Computed values

According to SevenNet-l3i5 (machine-learned potential), Fe3Ni3Pt2 (P-4m2) has a softest optical mode frequency at q = 0 (negative if unstable) of 38.98 cm-1.
At the DFT-r2SCAN level, Rh3SnSr2 (R-3m) shows a Sr 4d contribution to N(EF) in states per eV per Sr atom of 0.19, a Rh 4d contribution to N(EF) in states per eV per Rh atom of 0.68, a Sn 5s contribution to N(EF) in states per eV per Sn atom of 0.031 and a Sn 5p contribution to N(EF) in states per eV per Sn atom of 0.46.
According to DFT-r2SCAN, chromium mononitride (Pmmn) has a DOS at the Fermi level of 0.39 per eV per atom.
At the DFT-r2SCAN level, CCo2PSc (Cmcm) shows a magnetic moment on the scandium atom of 0.04 μB and a magnetic moment on the cobalt atom of 0.20 μB.
According to DFT-r2SCAN, AmFr5O6 (C2/m) has a formation energy relative to the convex hull of 0.0 meV atom⁻¹, a density ρ of 8.01 g/cc and a heat of formation with spin-orbit effects included of -1.794 eV per atom.
At the r²SCAN+U level, K2MnCl6 (Fm-3m) shows an elastic stiffness C11 of 26.5 GPa, an elastic stiffness C12 of 12.7 GPa and an elastic stiffness C44 of 11.7 GPa.
At the r²SCAN+rVV10 level, YSn2Bi (P4/mmm) shows a principal component of the electric field gradient at the yttrium site of 1.92 ×10²¹ V/m², an asymmetry parameter η of the Y EFG tensor of 0.00, a principal component of the electric field gradient at the tin site of 13.7 ×10²¹ V/m², an asymmetry parameter η of the Sn EFG tensor of 0.00, a principal component of the electric field gradient at the bismuth site of 80.5 ×10²¹ V/m² and an asymmetry parameter η of the Bi EFG tensor of 0.00.
According to r²SCAN+rVV10, Nb2NiTe6 (C2/m) has a principal component of the electric field gradient at the nickel site of -7.90 ×10²¹ V/m², an asymmetry parameter η of the Ni EFG tensor of 0.20, an absolute value of the nuclear quadrupole coupling constant of nickel of 30.9 MHz, a Ni NQR frequency ν_NQR (highest line) of 15.6 MHz, a principal component of the electric field gradient at the niobium site of 2.83 ×10²¹ V/m² and an asymmetry parameter η of the Nb EFG tensor of 0.57.
According to r²SCAN+U shifted to the HSE06 gap, FeB2O4 (P-1) has a static index of refraction (electronic only) of 1.80, a high-frequency dielectric constant of 3.25, a refractive index at a wavelength of 589 nm of 1.82, a long-wavelength birefringence of 0.013, a Δn at 589 nm of 0.014 and an Abbe coefficient of 53.
At the DFT-r2SCAN level, CaP2 (P21/c) shows a P 3p orbital occupancy per atom of 3.9 and a band center ε_3p − E_VBM of occupied P states of -3.35 eV.
At the DFT-r2SCAN level, a random alloy of Co0.75Cr0.25Si (P213) shows a mixing enthalpy ΔH_mix of 45.4 meV atom⁻¹, an Ω (regular solution model) of 0.484 eV per shared site, a spin magnetisation per atom of 0.07 Bohr magnetons per atom, a density ρ of 6.43 g/cc and a volume in excess of the Vegard's law prediction of 0.5 %.
At the PET-MAD-S 1.6 (machine-learned potential) level, Ag2O4SiZn (Pc) (uniaxial strain ∥ [001]: +1%, transverse dimensions constant) shows a total energy per atom referenced to zero strain of 0.538 meV atom⁻¹ and a uniaxial stress (tension positive) of 1.295 GPa.
According to r²SCAN+rVV10, hafnium nitride bromide (Pmmn) (evaluated at temperature T = 300 K) has a median free path ℓ of the phonons that carry heat of 20 nm, a median phonon group velocity (heat-carrying modes) of 2.4 km s⁻¹ and a median relaxation time τ of the heat carriers of 11 ps.
According to DFT-HSE06, Ba2PrRuO6 (P4/mmm) has a calculated bandgap energy of 0.00 eV.
According to DFT-r2SCAN, amorphous SiO2/largely crystalline HfO2 with an oxide layer of Ba, at 3.6×10¹⁴ cations/cm² (remark: a learned potential made the glass; this method failed its lab check) has a Vt shift of -0.871 V, an increase in stack thickness of 1.582 angstrom and a relative energy per cation (crystalline oxide = 0) of -1.877 eV.
According to DFT-r2SCAN, ordered Zr2.5Ti0.5Pd2 (P4/mmm) has an average partial charge on zirconium by Bader partitioning of 1.11 e, an average partial charge on titanium by Bader partitioning of 0.32 e and an average partial charge on palladium by Bader partitioning of -1.47 e.
According to DFT-PBE, Ba3Bi2O9Te (P-3c1) has an a of 6.260 angstrom and a unit-cell edge length c of 15.005 angstrom. Measurements on Ba3Bi2O9Te (P-3c1) find a = 6.183, c = 14.864 Å (diffraction).
According to rev-vdW-DF2, Cd2CsKPo2S (Cm) (+2.4% (001) biaxial strain) has a total energy per atom referenced to zero strain of 3.722 meV atom⁻¹ and a direction-averaged in-plane stress σip (positive for tension) of 0.642 GPa.
At the r²SCAN+rVV10 level, C20H14O2 (P-1) shows a mean C Bader volume of 10.2 Å3, a mean H Bader volume of 5.8 Å3 and a mean O Bader volume of 14.9 Å3.
According to DFT-r2SCAN, the MnSe4Zr2(201) surface (C2/m) has an E_surf of 0.51 J/m².
According to DFT-r2SCAN, CaGe3Ni5 (P4/mbm) has a rigidity modulus of 56.6 GPa, a Young's modulus of elasticity of 148 GPa, a Poisson's ratio of 0.30, a density ρ of 7.28 g/cc and a bulk modulus of elasticity of 125 GPa.
At the DFT-r2SCAN level, the random-alloy phase of Cu2Cd0.25Co0.75SnS4 (I-42m) shows a volume of 19.8 Å^3/atom.
At the DFT-r2SCAN level, Be2CGaTa3 (P3m1) shows a total magnetic moment per atom of 0.00 Bohr magnetons per atom.
According to r²SCAN+U, AsMnO6Rh (P-31c) has a calculated width of the forbidden gap in the insulating spin sub-band of 2.91 eV.
According to DFT-r2SCAN, Al7Hf (Fm-3m) has a σ_abs/V for a small spherical nanoparticle in water at λ = 400–700 nm of 10 μm²/μm³ and a σ_abs/V for a small spherical nanoparticle in water at λ = 700–1350 nm of 1.6 μm²/μm³.
According to DFT-r2SCAN, Sc8CuTe3 (Pm) has a calculated band-gap energy (incl. SOC) of 0.00 eV.
At the DFT-r2SCAN level, GaIrO4 (P21/c) shows a principal component of the electric field gradient at the gallium site of 6.56 ×10²¹ V/m², an asymmetry parameter η of the Ga EFG tensor of 0.57, an absolute value of the nuclear quadrupole coupling constant of gallium of 27.1 MHz and a Ga NQR frequency ν_NQR (highest line) of 14.3 MHz.
At the DFT-r2SCAN level, MoTi3Zn (Cmcm) shows a real part of the dielectric function at 633 nm of -3.5 and an imaginary permittivity ε″ at 633 nm of 29.
At the r²SCAN+D3(BJ) level, PtS6SnZr (P3m1) shows a heat of formation of -0.99 eV per atom.
According to DFT-r2SCAN, a neutral Ba vacancy in tetragonal BaO2 (I4/mmm) (Ba-rich) has an E_form of 7.58 eV.
At the r²SCAN+U level, Fr2CrCl5·4H2O (C2/c) shows a Cr 3d orbital occupancy per atom of 4.1, a band center ε_3d − E_VBM of occupied Cr states of -1.89 eV, an O 2p orbital occupancy per atom of 5.0, a band center ε_2p − E_VBM of occupied O states of -4.82 eV, a H 1s orbital occupancy per atom of 0.4 and a band center ε_1s − E_VBM of occupied H states of -7.13 eV.
At the HSE06 with spin–orbit coupling level, AlAs0.75Sb0.25/AlAs on In0.5625Al0.4375P(001) shows a conduction band offset of AlAs with respect to AlAs0.75Sb0.25 of -0.00129 eV, a valence band offset of AlAs0.75Sb0.25 with respect to AlAs of 0.448 eV, a calculated band gap of AlAs0.75Sb0.25 of 1.49 eV and a calculated band gap of AlAs of 1.94 eV.